{"compound": "rhombohedral Sr3CaY3Te8", "space_group": "R-3m", "method": "r2SCAN+rVV10", "unscreened Drude plasma energy [eV]": 2.25, "minimum principal-axis bare plasma energy ħω_p,min [eV]": 2.13, "energy of the lowest plasmon mode [eV]": 0.82, "spectral width of the transmission window above the plasmon [eV]": 0.09, "solar absorptivity of the opaque material [%]": 77, "fraction of daylight transmitted by a 10-nm-thick film [%]": 83}
{"compound": "ZnCr3O(PO4)3", "space_group": "P21/m", "method": "hybrid DFT (HSE06)", "calculated minimum direct energy gap [eV]": 3.56}
{"compound": "tetragonal Pb4ZnS5", "space_group": "I4", "method": "WC", "remark": "doubtful: it includes the strain energy of another functional's geometry", "formation energy per atom [eV atom⁻¹]": -0.64}
{"compound": "triclinic CaSi2O5", "system": "Al atom occupying a Si lattice site, site 1a at 0 0 0", "method": "r2SCAN with HSE06 band edges", "remark": "further charges may be stable", "(-1/0) defect level above the top of the valence band [eV]": 1.62, "(-1/0) defect level below the bottom of the conduction band [eV]": 5.32}
{"compound": "K3Ag2AuF6", "space_group": "C2/m", "method": "PET-MAD-S 1.6 (machine-learned potential)", "mean atomic volume [Å³/atom]": 21.4}
{"compound": "AgMgGaSe3", "space_group": "Cm", "method": "r2SCAN+rVV10 and r2SCAN", "square of the largest thickness-shear coupling factor k [%]": 2.7, "largest effective e31 of a substrate-clamped film [C/m2]": 0.26, "max. energy harvesting FoM [GPa]": 0.9}
{"compound": "monoclinic Zr3FeIr2Ga2Al", "space_group": "Cm", "method": "DFT (r2SCAN)", "elastic modulus c11 [GPa]": 279, "elastic modulus c12 [GPa]": 115, "elastic modulus c13 [GPa]": 108, "elastic modulus c22 [GPa]": 216, "elastic modulus c23 [GPa]": 110, "elastic modulus c33 [GPa]": 282}
{"compound": "Sr(H2PO2)2", "space_group": "C2/c", "method": "r2SCAN+rVV10", "vibrational free energy at 50 K [meV/atom]": 145, "vibrational free energy at 100 K [meV/atom]": 144, "vibrational free energy at 200 K [meV/atom]": 136, "vibrational free energy at 298 K [meV/atom]": 122, "vibrational free energy at 600 K [meV/atom]": 56, "vibrational free energy at 1000 K [meV/atom]": -76}
{"compound": "Mn6AlSi", "space_group": "P4/mmm", "system": "(001) surface", "method": "DFT (r2SCAN)", "surface energy per unit area [J m-2]": 2.06}
{"compound": "orthorhombic MgCl2·H2O", "space_group": "Pnma", "method": "r2SCAN+rVV10", "remark": "without LO-TO splitting", "top zone-centre optical mode [cm-1]": 3660}
{"compound": "2H-WS2", "system": "pair made of a W vacancy and a Mo atom occupying a W lattice site", "method": "hybrid DFT (HSE06)", "(-1/0) defect level above the top of the valence band [eV]": 0.16, "(-1/0) defect level below the bottom of the conduction band [eV]": 1.34, "(-2/-1) defect level above the top of the valence band [eV]": 0.80, "(-2/-1) defect level below the bottom of the conduction band [eV]": 0.71}
{"compound": "tetragonal Ta2NbRu", "space_group": "P4/mmm", "system": "-0.75% biaxial strain in the (100) plane", "method": "DFT (PBEsol)", "lowest optical phonon frequency at Γ (imaginary shown as negative) [cm-1]": 123.4}
{"compound": "MoNiSi", "space_group": "Pnma", "method": "DFT (r2SCAN)", "mean atomic volume [Å³/atom]": 12.6}
{"compound": "VS", "space_group": "Pnma", "system": "+0.75% shear strain between [001] and [100]", "method": "PET-OMAD-S (machine-learned potential)", "lowest optical phonon frequency at Γ (imaginary shown as negative) [cm-1]": 147.4}
{"compound": "P42/mnm MgF2 (100)/P-3m1 CaMg2N2 (0001) heterointerface", "method": "r2SCAN+rVV10 with HSE06 band edges", "valence band step from the substrate to the film [eV]": -6.23, "conduction band step from the substrate to the film [eV]": 0.0924}
{"compound": "MnZr4(PO4)6", "space_group": "R-3", "method": "r2SCAN+U", "shear modulus μ [GPa]": 45.8, "E [GPa]": 119, "Poisson's ratio σ": 0.30, "ρ_calc [g cm⁻³]": 3.30, "bulk modulus [GPa]": 95.9, "universal anisotropy factor AU": 0.29}
{"compound": "Tl2UO6", "space_group": "Pbcn", "method": "r2SCAN+rVV10", "ρ_calc [g cm⁻³]": 9.65, "E_coh [eV atom⁻¹]": 4.95}
{"compound": "trigonal Sc2WO6", "space_group": "P321", "method": "DFT (r2SCAN)", "shear modulus μ [GPa]": 74, "E [GPa]": 195}
{"compound": "orthorhombic Ga2Sn2S5", "space_group": "Pna21", "method": "DFT (r2SCAN)", "upper-bound estimate of the polarization reversal barrier Eb [meV/atom]": 140, "polar well depth ΔE per atom (upper bound) [meV/atom]": 52.4, "intrinsic coercive field Ec (upper bound) [MV/cm]": 180, "excess energy of the non-polar reference phase over the polar crystal [meV/atom]": 140}
{"compound": "triclinic RaGa2SiSe6", "space_group": "P1", "system": "neutral Se vacancy (site 2 of 6), 30-atom cell, from the pure elements", "method": "DFT (r2SCAN)", "E_form [eV]": 2.48}
{"compound": "triclinic RbAg2NbBr8", "space_group": "P-1", "method": "r2SCAN+rVV10", "conduction-band density-of-states effective mass [m0]": 0.88, "effective DOS Nc (T = 300 K) [cm^-3]": 2.1e+19, "energy distance from the lowest conduction band to the next [eV]": 0.24, "hole mass [m0]": 1.2, "m*_DOS,h [m0]": 1.7, "Nv at 300 K [cm^-3]": 5.4e+19}
{"compound": "tetragonal MgWRh2", "space_group": "P4/mmm", "method": "DFT (r2SCAN)", "NN W–Rh separation [Å]": 2.68, "NN Mg–Rh separation [Å]": 2.73}
{"compound": "ZB InAs", "experiment": "shear modulus = 29.5 GPa (isotropic average of measured elastic constants), Young's modulus = 76 GPa (polycrystal), Poisson's ratio = 0.3, density = 5.67 g/cm³, bulk modulus = 59.1 GPa (300 K, average of literature values)", "method": "r2SCAN+rVV10", "shear modulus μ [GPa]": 28.6, "E [GPa]": 74.0, "Poisson's ratio σ": 0.29, "ρ_calc [g cm⁻³]": 5.60, "bulk modulus [GPa]": 60.0, "universal anisotropy factor AU": 0.70}
{"compound": "tetragonal Sr6Bi3O2", "space_group": "I4/mmm", "method": "r2SCAN+rVV10", "√⟨u²⟩ per Cartesian component for Sr at 0 K [Å]": 0.045, "√⟨u²⟩ per Cartesian component for Bi at 0 K [Å]": 0.037, "√⟨u²⟩ per Cartesian component for O at 0 K [Å]": 0.063}
{"compound": "trigonal Sr2MgH6", "space_group": "P-3m1", "method": "DFT (LDA)", "strong-absorption edge at α = 10 × 10⁴ cm⁻¹ [eV]": 3.352, "reflectivity R(λ = 589 nm) [%]": 17.88, "index of refraction n for 589 nm light": 2.465, "extinction coefficient κ (λ = 589 nm)": 0.000, "index of refraction n for 193 nm light": 1.637, "extinction coefficient κ (λ = 193 nm)": 1.637}
{"compound": "monoclinic Lu2RuO5", "space_group": "C2/m", "method": "DFT (r2SCAN)", "ρ_calc [g cm⁻³]": 8.82, "formation energy ΔEcp relative to the most competing phases [meV/atom]": 19, "E_coh [eV atom⁻¹]": 6.50}
{"compound": "4H-SiC channel with an a-Si0.6Y0.4O1.54N0.17 dielectric", "method": "r2SCAN with hybrid band edges", "remark": "a learned potential made the glass; this method failed a lab check: barrier for electrons", "CBO (barrier for electrons) [eV]": 1.613}
{"compound": "rhombohedral BiScSb2S6", "space_group": "R3m", "method": "optB88-vdW", "remark": "doubtful: it includes the strain energy of another functional's geometry", "formation energy per atom [eV atom⁻¹]": -0.82}
{"compound": "tetragonal TiNi6Cu", "space_group": "P4/mmm", "system": "(110)-oriented surface", "method": "DFT (r2SCAN)", "surface energy per unit area [J m-2]": 2.48}
{"compound": "tetragonal Hf3Al2", "space_group": "P42/mnm", "method": "DFT (r2SCAN)", "per cent change in a-axis length for a unit-cell volume change of 1 per cent": 0.32, "percentage change in lattice constant c for a volume change of 1%": 0.37}
{"compound": "PdZn8", "space_group": "I4/mmm", "method": "DFT (r2SCAN)", "Vzz(Pd) [×10²¹ V/m²]": 1.22, "η of the EFG at Pd": 0.00, "absolute value of eQV_zz/h at the palladium nucleus [MHz]": 19.5, "highest Pd NQR frequency [MHz]": 5.86}
{"compound": "GaSb/In0.5Al0.375Ga0.125As0.75Sb0.25 on GaSb(001)", "method": "HSE06+SOC", "conduction band step from the first layer to the second layer [eV]": -0.339, "valence band step from the second layer to the first layer [eV]": 0.438, "calculated energy gap of the first layer [eV]": 0.589, "calculated energy gap of the second layer [eV]": 0.688}